hexagonal iron germanide in P6/mmm was studied in BEEF-vdW, where its E_f equals 0.0 eV/atom.
Within PBE+D3, GdIr2 in Fd-3m is found to have an E_f of -0.8 eV/atom. In experiments on GdIr2 (Fd-3m), the formation enthalpy is -210 kJ/mol (powder, direct synthesis calorimetry).
tungsten ditelluride (WTe2) in P-6m2 was studied in r2SCAN+rVV10, where its E_f equals -0.1 eV/atom. Measurements on WTe2 (Pmn21) find a formation enthalpy of -38 kJ/mol (single crystal, 298.15 K, fluorine combustion calorimetry).
In3La5Mg in P6_3/mcm was studied in r2SCAN meta-GGA, where its E_f equals -0.5 eV/atom.
Within HSE06 hybrid DFT, ZnCuIr4Sn4 in C2/m is found to have an E_f of -0.2 eV/atom.
AlIn5P6 in Pm was studied in DFT (PBEsol), where its E_f equals -0.3 eV/atom.
Re4Si6W3Zr5 in Amm2 was studied in r2SCAN meta-GGA, where its E_f equals -0.7 eV/atom.
calcium disilicide (CaSi2) in P4_332 was studied in r2SCAN meta-GGA, where its E_f equals -0.4 eV/atom. Measurements on CaSi2 (R-3m) find a formation enthalpy of -113 kJ/mol (at 298 K, from vapour pressures by Knudsen effusion).
LiTaO2 in P63/mmc was studied in DFT-LDA, where its E_f equals -2.8 eV/atom.
Ni2PtAu in P4/nmm was studied in r2SCAN meta-GGA, where its E_f equals 0.0 eV/atom.
Within r2SCAN meta-GGA, Al2ErNi in Cmcm is found to have an E_f of -0.7 eV/atom.
AgAu3Rb4 in Im-3m was studied in r2SCAN meta-GGA, where its E_f equals -0.2 eV/atom.
rock-salt AgBr in Fm-3m was studied in vdW-DF-cx, where its E_f equals -0.3 eV/atom. Experiment gives it a formation enthalpy of -100.4 kJ/mol, or -0.5203 eV/atom (298.15 K).
Within r2SCAN meta-GGA, La7NiRh4 in Cm is found to have an E_f of -0.6 eV/atom.
K2AlF6 in P-3m1 was studied in OFR2, where its E_f equals -2.8 eV/atom.
Within r2SCANh, zinc-blende indium arsenide is found to have an E_f of -0.4 eV/atom. Experiment gives it a formation enthalpy of -58.6 kJ/mol (298 K).
Within PET-OMat-S (machine-learned potential), K2Rb2SSe in P4mm is found to have an E_f of -1.0 eV/atom.
N2ZnZr in Pna2_1 (spin-paired calculation) was studied in HSE06 hybrid DFT, where its E_f equals -1.0 eV/atom.
senarmontite (antimony trioxide) was studied in BEEF-vdW, where its E_f equals -1.3 eV/atom. Measurements on Sb2O3 (Fd-3m) find a formation enthalpy of -708.8 kJ/mol (cubic, 298 K).
Within r2SCAN+SOC, Au4RhY5 in P4/mmm (remark: doubtful: it includes the strain energy of another functional's geometry) is found to have an E_f of -0.9 eV/atom.
Within N12, Hg2SSe2Zn in Cmc2_1 is found to have an E_f of -0.3 eV/atom.
AlBiO6Ta in P312 was studied in r2SCAN meta-GGA, where its E_f equals -2.4 eV/atom.
Within DFT (PBEsol), Bi12TiO20 in I23 is found to have an E_f of -1.4 eV/atom.
Within r2SCAN+rVV10, Cs2NaP2Sc in Ibam is found to have an E_f of -0.9 eV/atom.
Within r2SCAN meta-GGA, CdHg2 in I4/mmm is found to have an E_f of 0.0 eV/atom.
O4SiSn in P4_122 was studied in MACE-MPA-0 (machine-learned potential), where its E_f equals -2.1 eV/atom.
Within rev-vdW-DF2, Cl4N6S3SeV2 in P1 is found to have an E_f of -0.3 eV/atom.
Within optB88-vdW, AlNb2Sb3 in P-4m2 is found to have an E_f of -0.3 eV/atom.
Within r2SCAN meta-GGA, Ba3Ga4Al4 in Immm is found to have an E_f of -0.4 eV/atom.
AlInPd6 in R-3m (2/2 superlattice) was studied in r2SCAN+rVV10 (remark: doubtful: it includes the strain energy of another functional's geometry), where its E_f equals -0.5 eV/atom.
La2CoAuN in P4/mmm was studied in r2SCAN meta-GGA, where its E_f equals -0.9 eV/atom.
AgH6InRu in P312 was studied in HSE06 hybrid DFT, where its E_f equals 0.0 eV/atom.